Calculated properties

formula & symmetry & case & method & remark & result & experimental value \\
\hline
monoclinic La$_{2}$NiPtO$_{6}$ & C2/m, #12 & - & r2SCAN+U & - & E$_{hull}$ 12 meV/atom; calculated density 8.39 g/cm3; DFT+SOC formation energy -2.461 eV/atom & - \\
orthorhombic Al$_{2}$In$_{2}$NPAs$_{2}$ & Pmm2, #25 & - & HSEsol & - & calculated energy band gap 0.00 eV & - \\
tetragonal Sn$_{2}$SbTe & I4$_{1}$/amd, #141 & - & r2SCAN+rVV10 & - & bulk modulus B$_{0}$ 53 GPa & - \\
orthorhombic MgGaBO$_{4}$ & Cmcm, #63 & - & r2SCAN shifted to the HSE06 gap & - & refractive index n (λ → ∞) 1.75; high-frequency dielectric constant 3.08; n at 589 nm 1.77; birefringence Δn at long wavelengths 0.079; birefringence value (Δn) at λ = 589 nm 0.083; Abbe number 64 & - \\
Bi$_3$CeK$_4$S$_8$ & R$\bar{3}$m & - & r2SCAN+rVV10 & - & mean atomic volume 27.1 Å^3/atom & - \\
MgCdTe2 & P3m1 & - & r2SCAN and r2SCAN+rVV10 & - & largest component of the Pockels tensor 3.20 pm/V; maximum electro-optic figure of merit n³r 47.2 pm/V; maximum n³r/ε with ε along the applied field 5.53 pm/V & - \\
hexagonal ZrNbRuN$_{3}$ & P6$_{3}$22, #182 & - & MACE-MPA-0 (machine-learned potential) & - & enthalpy of formation -0.70 eV/atom & - \\
triclinic C$_{24}$H$_{26}$N$_{4}$O$_{14}$ & P$\bar{1}$, #2 & - & r2SCAN+rVV10 & - & electron density-of-states effective mass 9.8 mₑ; conduction band effective density of states N$_{c}$ at 300 K 7.6e+20 cm⁻³; energy separation between the two lowest conduction bands 0.01 eV; DOS effective mass m*$_{DOS}$ (holes) 13 mₑ; hole effective density of states (Nv) at 300 K 1.1e+21 cm⁻³; E(VB) − E(VB−1) 0.02 eV & - \\
CoFeGe2O6 & C2/c & at 300 K & r2SCAN+U & - & phonon frequency below which 50% of the heat is carried for a grain size of 100 nm 86 cm^-1; phonon frequency below which 90% of the heat is carried for a grain size of 100 nm 226 cm^-1 & - \\
hexagonal Fe$_{2}$BP$_{3}$O$_{12}$ & P6$_{3}$/m, #176 & - & revPBE+D3 & D3 may have made this false & mean atomic volume 11.7 Å^3/atom & volume = 11.52 Å³/atom (293 K, diffraction) \\
tetragonal CsLiSe & P4/nmm, #129 & - & r2SCAN+rVV10 & - & first-neighbor distance r(Li–Se) 2.67 Å; first-neighbor distance r(Cs–Se) 3.57 Å & - \\
trigonal lead(IV) sulfide & P$\bar{3}$m1, #164 & - & r2SCAN+rVV10 & - & mean atomic volume 24.3 Å^3/atom & - \\